Ba2 Ca1 Co8 O14 Y1 (space group P1)
functional: HSE06
computed bandgap energy: 2.0 eV

B2 YZn
functional: PET-OMAD-S (machine-learned potential)
average volume per atom: 22 Å³ per atom
expt.: volume 22.56 Å³/atom (diffraction)